| Formula | Symmetry | System | Theory | Remark | Result | experimental value |
|---|---|---|---|---|---|---|
| Sn4As2Se | R-3m | - | PET-MAD, harmonic, on a structure that the potential relaxed and DFT didn't | - | upper edge divided by lower edge of the lowest-frequency gap in the phonon spectrum computed with a machine-learning force field (1 without a gap) 1; vibrational zero-point energy calculated with a machine learning force field 17.7 meV per atom; vibrational entropy at 298 K from a machine-learning potential 326.2 J/(mol K) | - |
| NbS | P-6m2, #187 | - | r2SCAN meta-GGA | - | entropy at 298.15 K 48.58 J/(mol K) | - |
| CaScZn4 | Pmmm, #47 | - | r2SCAN meta-GGA | - | E_above_hull 46 meV per atom; E_coh 2.32 eV/atom; total density of states (TDOS) at E_F 0.47 per eV per atom; bare Sommerfeld coefficient 6.72 mJ/(mol K²); crystallographic density D_x 5.11 g/cc | - |
| amorphous Si31Se64Te5 | - | - | r²SCAN+rVV10 | a learned potential made the glass | vibrational entropy S_vib at 300 K 4.27 k_B per atom; zero point energy E_ZP 38.5 meV per atom | - |
| BaPtGeO6 | P312, #149 | - | r2SCAN meta-GGA | - | vib. entropy (50 K) 19.8 J/(mol K); vib. entropy (100 K) 57.6 J/(mol K); vib. entropy (200 K) 130.5 J/(mol K); vib. entropy (298 K) 191.7 J/(mol K); vib. entropy (600 K) 326.7 J/(mol K); vib. entropy (1000 K) 435.6 J/(mol K) | - |
| Zr4CoCuAs2 | Pm, #6 | - | r2SCAN meta-GGA | - | E_above_hull 29 meV per atom; E_coh 5.46 eV/atom; total density of states (TDOS) at E_F 0.59 per eV per atom; bare Sommerfeld coefficient 11.20 mJ/(mol K²); crystallographic density D_x 7.40 g/cc | - |
| CrU2S6 | P21/c | - | r2SCAN meta-GGA | - | E_above_hull 37 meV per atom; E_coh 5.06 eV/atom; total density of states (TDOS) at E_F 0.39 per eV per atom; bare Sommerfeld coefficient 8.37 mJ/(mol K²); crystallographic density D_x 6.53 g/cc; formation energy E_f calculated with spin–orbit coupling (SOC) -1.495 eV/atom | - |
| Hg7CdH12 | P-1, #2 | - | r2SCAN meta-GGA | - | E_above_hull 70 meV per atom; E_coh 1.55 eV/atom; total density of states (TDOS) at E_F 0.017 per eV per atom; bare Sommerfeld coefficient 0.8 mJ/(mol K²); crystallographic density D_x 7.18 g/cc; formation energy E_f calculated with spin–orbit coupling (SOC) 0.085 eV/atom | - |
| NdRhSi3 | I4mm, #107 | - | r2SCAN meta-GGA | - | E_above_hull 0.0 meV per atom; total density of states (TDOS) at E_F 0.33 per eV per atom; bare Sommerfeld coefficient 3.85 mJ/(mol K²); crystallographic density D_x 6.28 g/cc | - |
| Cu3AuZn6 | P21/m, #11 | - | r2SCAN meta-GGA | - | E_above_hull 36 meV per atom; E_coh 2.50 eV/atom; total density of states (TDOS) at E_F 0.24 per eV per atom; bare Sommerfeld coefficient 5.7 mJ/(mol K²); crystallographic density D_x 9.63 g/cc; formation energy E_f calculated with spin–orbit coupling (SOC) -0.114 eV/atom | - |
| L10 CoNi | P4/mmm, #123 | - | PBEsol+DMFT | - | Sommerfeld coefficient 41.30 mJ/(mol K²) | - |
| La3CuSiS7 | P63, #173 | - | r2SCAN meta-GGA | - | vib. entropy (50 K) 35 J/(mol K); vib. entropy (100 K) 115 J/(mol K); vib. entropy (200 K) 257 J/(mol K); vib. entropy (298 K) 359 J/(mol K); vib. entropy (600 K) 557 J/(mol K); vib. entropy (1000 K) 707 J/(mol K) | - |
| Ti3Sn | Pm-3n, #223 | - | PBEsol+DMFT | - | Sommerfeld coefficient 20.080 mJ/(mol K²) | - |
| valentinite (Sb2O3) | - | - | r2SCAN meta-GGA | - | vib. entropy (50 K) 18.5 J/(mol K); vib. entropy (100 K) 45.5 J/(mol K); vib. entropy (200 K) 92.5 J/(mol K); vib. entropy (298 K) 129.0 J/(mol K); vib. entropy (600 K) 205.5 J/(mol K); vib. entropy (1000 K) 267.0 J/(mol K) | standard entropy 123 J/(mol K) (298.15 K, evaluated compilation) |
| Ti2WRh | - | (110) film, about 9 Å thick, with Hf for the outermost Ti | PBEsol+DMFT | - | Sommerfeld coefficient 9.196 mJ/(mol K²) | - |
| HfAsTe | Immm, #71 | - | r²SCAN, harmonic, at constant volume | - | molar heat capacity at constant volume at 298 K (harmonic, r²SCAN) 71.7 J/(mol K) | - |
| Ti4Sb3 | I-43d, #220 | - | r²SCAN, harmonic | - | ratio of upper to lower edge energy of the lowest-energy phonon gap with the r2SCAN meta-GGA (taken as 1 if gapless) 1.14; r2SCAN zero-point vibrational energy 30.3 meV per atom; harmonic vibrational entropy at 298 K from r2SCAN 236.6 J/(mol K) | - |
| TiNb2Ga3 | P2/m, #10 | - | PBEsol+DMFT | - | Sommerfeld coefficient 6.708 mJ/(mol K²) | - |
| Nd5Fe2B6 | R-3m, #166 | - | r2SCAN meta-GGA | - | E_above_hull 32 meV per atom; total density of states (TDOS) at E_F 0.41 per eV per atom; bare Sommerfeld coefficient 12.5 mJ/(mol K²); crystallographic density D_x 6.96 g/cc; total magnetic moment without the 4f contribution 0.00 μB per formula unit | - |
| Ba2CaAlSn2 | Ibam, #72 | - | r2SCAN meta-GGA | - | E_above_hull 107 meV per atom; E_coh 3.32 eV/atom; total density of states (TDOS) at E_F 0.52 per eV per atom; bare Sommerfeld coefficient 7.32 mJ/(mol K²); crystallographic density D_x 4.57 g/cc; formation energy E_f calculated with spin–orbit coupling (SOC) -0.614 eV/atom | - |
| MoCoAl2 | P4/mmm, #123 | - | PBEsol+DMFT | not the ground state | Sommerfeld coefficient 12.176 mJ/(mol K²) | - |
| Mg2RhAu | Fm-3m, #225 | - | r2SCAN meta-GGA | - | E_above_hull 32 meV per atom; E_coh 3.63 eV/atom; total density of states (TDOS) at E_F 0.53 per eV per atom; bare Sommerfeld coefficient 5.00 mJ/(mol K²); crystallographic density D_x 9.15 g/cc; formation energy E_f calculated with spin–orbit coupling (SOC) -0.567 eV/atom | - |
| MoPt9In2 | P4/mmm | - | r2SCAN meta-GGA | - | E_above_hull 0.0 meV per atom; E_coh 5.53 eV/atom; total density of states (TDOS) at E_F 0.44 per eV per atom; bare Sommerfeld coefficient 12.5 mJ/(mol K²); crystallographic density D_x 18.14 g/cc; formation energy E_f calculated with spin–orbit coupling (SOC) -0.373 eV/atom | - |
| Sr2GeN2 | Cmce, #64 | - | r2SCAN meta-GGA | - | E_above_hull 7 meV per atom; E_coh 4.22 eV/atom; total density of states (TDOS) at E_F 0.05 per eV per atom; bare Sommerfeld coefficient 0.55 mJ/(mol K²); crystallographic density D_x 4.87 g/cc | - |